First-principles data

HfO2 (space group Pbca) was studied in r²SCAN, where its bulk modulus equals 200 GPa. Experimentally, HfO2 (Pbca) has a bulk modulus of 220 GPa (at room temperature, by x-ray diffraction under pressure). Mn8La21Si7C12 (space group Fm-3m) was studied in r²SCAN, where its bulk modulus equals 67 GPa. MgAg4Ga4 (space group C2/m) was studied in r²SCAN, where its bulk modulus equals 68 GPa. Rb2Mo3O12Se (space group P63) was studied in r²SCAN, where its bulk modulus equals 45 GPa. InPd9Y2 (space group P4/mmm) was studied in r²SCAN, where its bulk modulus equals 144 GPa. ordered Mg0.75Hg0.25Se (space group I-42m) was studied in r2SCAN+rVV10, where its bulk modulus equals 51 GPa. Within r2SCAN+rVV10, Al2Ge5O13 (space group P-1) is found to have a bulk modulus of 245 GPa. AlGaBaS4 (space group P4/nbm) was studied in r2SCAN+rVV10, where its bulk modulus equals 38 GPa.